Within PET-OMat-S (machine-learned potential), Cu4SnP10 (R3m) is found to have a volume of 18.4 Å³/atom. tetragonal Pd$_{2}$CaP$_{2}$ (I4/mmm) was studied in DFT-r2SCAN, where its bulk modulus equals 122 GPa. Within DFT-HSE06, ZrVF6 (Fm-3m) is found to have a computed band gap of 3.33 eV. tetragonal C$_{17}$H$_{16}$N$_{2}$ (I4$_{1}$) was studied in r²SCAN+rVV10, where its nearest neighbours (C–H) equals 1.08 Å, its nearest neighbours (C–N) equals 1.29 Å and its nearest neighbours (C–C) equals 1.39 Å. PbSnK4Se2Te2 (Pm) was studied in PET-OMat-S+D3(BJ) (machine-learned potential), where its volume equals 39.2 Å³/atom. Within DFT-r2SCAN, orthorhombic Al$_{5}$ZnCu$_{6}$ (Immm) is found to have an electrons per atom (filled shells, Cu 3d) of 9.7, a band centre from the Fermi level (filled shells, Cu 3d) of -4.56 eV, an electrons per atom (filled shells, Zn 3d) of 10, a band centre from the Fermi level (filled shells, Zn 3d) of -8.41 eV, an electrons per atom (filled shells, Al 3p) of 2.7 and a band centre from the Fermi level (filled shells, Al 3p) of -4.86 eV. amorphous Ga7Se93 was studied in r²SCAN+rVV10 (remark: a learned potential made the glass; this method failed its lab check; its conductivities tend to be low), where its Allen-Feldman thermal conductivity (600 K) equals 0.141 W/(m K). Conduction-band electrons in tetragonal copper(I) azide (I4$_{1}$/amd) was studied in r²SCAN + spin-orbit coupling (remark: The undoped crystal's own electrons and holes change the coefficient by 10 μV/K or more up to 10¹⁸ per cm³ at 900 K, and the second set's often at heavier doping and lower temperature too. Those values hang on the gap, and on giving electrons and holes the same relaxation time. r2SCAN usually makes a gap too narrow. HSE06 gives these bands a gap of 2.03 eV), where its highest power factor over relaxation time (300 K) equals 14 ×10¹⁰ W/(m K² s), its highest power factor over relaxation time (600 K) equals 35 ×10¹⁰ W/(m K² s) and its highest power factor over relaxation time (900 K) equals 50 ×10¹⁰ W/(m K² s). CeIrPtSi2 (P4/nmm) was studied in DFT-r2SCAN, where its volume equals 17.4 Å³/atom. When CsCdCl3 (P63/mmc) is measured, the refractive index is 1.75 (at 589 nm, along c, grain immersion in white light). Within r²SCAN and r²SCAN+rVV10, cubic caesium cadmium chloride (Pm$\bar{3}$m) is found to have an electronic permittivity of 3.21, an ionic permittivity of 6.07, a refractive index of 1.79, a birefringence of 0.000, a reflectance below the gap of 0.080 and an electronic polarisability of 14.4 Å³ per formula unit. Within DFT-HSE06, MgGa2F6 (C2/c) is found to have a computed band gap of 5.46 eV. Within DFT-r2SCAN, hexagonal Ni$_{3}$FeMo$_{2}$ (P6$_{3}$/mmc) is found to have a reflectance (450 nm) of 64 %, a reflectance (550 nm) of 63 %, a reflectance (633 nm) of 65 % and a reflectance (650 nm) of 66 %. orthorhombic Co$_{2}$Ta$_{3}$Zr (Fmm2) was studied in DFT-r2SCAN, where its absorption of a small sphere in water (400 to 700 nm) equals 12 μm²/μm³ and its absorption of a small sphere in water (700 to 1350 nm) equals 3.7 μm²/μm³. A native Sc interstitial in triclinic Nb$_{3}$Sc$_{11}$O$_{24}$ (P1) was studied in r²SCAN with HSE06 band edges (remark: further charges may be stable), where its emission width at 300 K (hole capture at charge +2) equals 0.61 eV. Within r²SCAN+rVV10, triclinic C$_{16}$H$_{24}$Mn$_{3}$N$_{22}$O$_{10}$ (P$\bar{1}$) is found to have a hole mass (along a) of 17 m_e. monoclinic USm$_{2}$Rb$_{2}$S$_{6}$ (C2/m) was studied in r²SCAN+rVV10, where its net moment without 4f moments equals 0.00 μB per formula unit. Within r²SCAN with HSE06 band edges, Cr incorporated on the Sc sublattice in zircon-type scandium vanadate (at the defect's most favorable μ limit) is found to have a formation energy with Fermi level in mid gap of 1.19 eV. Within r²SCAN+rVV10, monoclinic In$_{2}$Te$_{2}$S (C2/m) is found to have a nearest neighbours (In–S) of 2.40 Å and a nearest neighbours (In–Te) of 2.82 Å. Within DFT-r2SCAN, tetragonal BiIn$_{3}$Hf$_{12}$ (P4/mmm) is found to have a field gradient Vzz (Bi) of -1.40 ×10²¹ V/m², a field gradient's asymmetry (Bi) of 0.00, a quadrupole coupling size (Bi) of 14.3 MHz and a highest NQR line (Bi) of 2.38 MHz. Within HSE06 + spin-orbit coupling, Sn3As2Te2S4 (R-3m) is found to have a undoped conductivity over relaxation time (300 K) of 0.052 ×10¹⁸ per Ω m s, a undoped conductivity over relaxation time (600 K) of 0.71 ×10¹⁸ per Ω m s and a undoped conductivity over relaxation time (900 K) of 2.3 ×10¹⁸ per Ω m s. trigonal IrAgAsO$_{6}$ (P$\bar{3}$1c) was studied in DFT-HSE06, where its computed band gap equals 0.05 eV. Within r²SCAN+U, monoclinic CeTl$_{2}$CsBr$_{6}$ (P2$_{1}$/c) is found to have an energy above hull of 31 meV/atom and a density of 4.69 g/cm³. Within r²SCAN+rVV10 shifted to the HSE06 gap, triclinic ZrSe$_{2}$Br$_{2}$ (P$\bar{1}$) is found to have a refractive index at long wavelengths of 2.44, an electronic permittivity of 5.96, a refractive index at 589 nm of 2.71, a birefringence at long wavelengths of 0.133, a birefringence at 589 nm of 0.102 and an onset of direct absorption at 1 per μm of 2.12 eV. Within Eliashberg theory (on r²SCAN's linear response, with PBEsol's spin-orbit correction), tetragonal La$_{5}$GeTe$_{4}$ (I4/m) is found to have a Sommerfeld coefficient γ in r2SCAN, with any correction for spin-orbit coupling of 15.85 mJ/(mol K²), a superconducting temperature by anisotropic Eliashberg theory in r2SCAN, with any correction for spin-orbit coupling of 0.0 K, an electron-phonon coupling λ of 0.30, a superconducting temperature by isotropic Eliashberg theory of 0.0 K, a product of λ and the phonons' mean square energy in r2SCAN, with any correction for spin-orbit coupling of 47 meV² and a logarithmic mean energy of the phonons that couple in r2SCAN, with any correction for spin-orbit coupling of 11.3 meV.